{"compound": "Sc6SiP2Se3", "space_group": "No. 12", "method": "DFT (r2SCAN)", "ħω_p [eV]": 3.94, "vF,rms [×10⁵ m/s]": 5.96, "electrical resistivity times electron MFP [×10⁻¹⁶ Ω m²]": 19.8, "smallest principal plasma frequency [eV]": 3.34, "ωp,max [eV]": 4.26, "product of resistivity and electron mean free path along the most favourable axis [×10⁻¹⁶ Ω m²]": 16.9}
{"compound": "Cd14TiTe16", "space_group": "P-42m", "method": "DFT (r2SCAN)", "volume [Å³/atom]": 35.4}
{"compound": "MoOBr4", "space_group": "No. 79", "system": "neutral O vacancy (V_O), 30-atom simulation cell", "method": "rVV10", "net spin magnetisation per cell [μ_B]": 2, "maximum local spin moment [μ_B]": 0.443}
{"compound": "SrIrPd2Al4", "space_group": "No. 166", "method": "DFT (r2SCAN)", "ħω_p [eV]": 4.48, "vF,rms [×10⁵ m/s]": 5.47, "electrical resistivity times electron MFP [×10⁻¹⁶ Ω m²]": 15.8, "smallest principal plasma frequency [eV]": 2.78, "ωp,max [eV]": 5.12, "product of resistivity and electron mean free path along the most favourable axis [×10⁻¹⁶ Ω m²]": 13.0}
{"compound": "Mg2NF", "space_group": "R-3m", "experiment": "Mg2NF (I41/amd): volume = 11.00 Å³/atom (diffraction)", "method": "DFT (r2SCAN)", "volume [Å³/atom]": 11.0}
{"compound": "KBa4As3O", "space_group": "No. 140", "method": "r2SCAN+rVV10", "principal EFG component Vzz at the K site [×10²¹ V/m²]": 2.45, "asymmetry parameter of the electric field gradient at K": 0.00, "magnitude of e²qQ/h at the K site [MHz]": 3.58, "highest K NQR frequency [MHz]": 1.79, "principal EFG component Vzz at the Ba site [×10²¹ V/m²]": 7.61, "asymmetry parameter of the electric field gradient at Ba": 1}
{"compound": "Hg2SeBrCl", "space_group": "No. 12", "method": "r2SCAN+rVV10 shifted to the HSE06 gap", "refractive index at 589 nm at 30° to the c axis": 2.31, "n(589 nm) at 51° from the a axis": 2.52, "nb(589 nm)": 2.74}
{"compound": "ScSAt", "space_group": "Pmmn", "method": "r2SCAN+rVV10 shifted to the HSE06 gap", "calculated offset of the absorption onset above the band gap [eV]": 0.35, "energy at which direct absorption first reaches 10 per micrometre [eV]": 2.93, "linear absorption coefficient (direct transitions, 589 nm) [per μm]": 0.00, "ideal solar cell efficiency for a 0.5 μm thick absorber with direct absorption only [%]": 12.1}